Simulation summary

Q: What does r2SCAN+U give for MnNbO4 (space group #12)?
A: The cell volume per atom is 12.9 Å³/atom.

Q: What does PBEsol give for Ag2AlGaO4 (space group #82)?
A: The cell volume per atom is 13.0 Å³/atom.

Task: estimate the r2SCAN+U result for BiCuO5Ru (space group #15).
Answer: cell volume per atom 13.2 Å³/atom

Q: What does r2SCAN+rVV10 give for Br6K2Np (space group #162)?
A: The cell volume per atom is 38.5 Å³/atom.

Q: What does r2SCAN+rVV10 give for BiCaFS2 (space group #129)?
A: The cell volume per atom is 21.2 Å³/atom.

Q: What does r2SCAN give for CaIrY3 (space group #11)?
A: The cell volume per atom is 30.5 Å³/atom.

Task: estimate the r2SCAN+rVV10 result for Sc2CHF (space group #156).
Answer: cell volume per atom 11.4 Å³/atom

Q: What does r2SCAN give for Ca2GeP4Pt (space group #1)?
A: The cell volume per atom is 21.0 Å³/atom.

Q: What does vdW-DF-cx give for ScTe5 (space group #63)?
A: The cell volume per atom is 32.2 Å³/atom.

Task: estimate the r2SCAN result for BaGa2Ni3 (space group #2).
Answer: cell volume per atom 18.6 Å³/atom

Q: What does r2SCAN give for BaSrGa3 (space group Cmcm)?
A: The cell volume per atom is 29.8 Å³/atom.

Task: estimate the r2SCAN result for Ge3Ta2Ti3 (space group #193).
Answer: cell volume per atom 16.7 Å³/atom

Q: What does r2SCAN give for InNi5Sr (space group #166)?
A: The cell volume per atom is 14.9 Å³/atom.

Task: estimate the r2SCAN result for F5Fr2Rh (space group #123).
Answer: cell volume per atom 23.2 Å³/atom

Task: estimate the r2SCAN result for bismuth arsenide (space group #62).
Answer: cell volume per atom 29.1 Å³/atom

Q: What does HSE06 give for ZrGa2 (space group P6/mmm)?
A: The cell volume per atom is 17.7 Å³/atom.
In the lab, ZrGa2 (Cmmm) shows a volume of 17.69 Å³/atom (diffraction).

Task: estimate the r2SCAN result for InLi2S4Y (space group #10).
Answer: cell volume per atom 19.6 Å³/atom

Task: estimate the r2SCAN+rVV10 result for NaTe2Tl (space group #187).
Answer: cell volume per atom 35.0 Å³/atom

Q: What does r2SCAN+rVV10 give for Bi2IO4Y (space group #123)?
A: The cell volume per atom is 18.2 Å³/atom.
In the lab, it shows a volume of 18.14 Å³/atom (diffraction).

Task: estimate the r2SCAN+rVV10 result for C4H4O4Pb (space group #14).
Answer: cell volume per atom 10.4 Å³/atom
Experimentally, C4H4O4Pb (P21/c) has a volume of 10.44 Å³/atom (303 K, diffraction).

Q: What does r2SCAN give for CaIn3Sc5 (space group #193)?
A: The cell volume per atom is 24.1 Å³/atom.

Q: What does r2SCAN+D3(BJ) give for AsP (space group #156)?
A: The cell volume per atom is 22.7 Å³/atom.

Task: estimate the EAM (force field) result for Ag8Zr (space group I4/mmm).
Answer: cell volume per atom 17.6 Å³/atom

Q: What does PET-OMat-S (machine-learned potential) give for Ge5PbSi2 (space group #25)?
A: The cell volume per atom is 24.9 Å³/atom.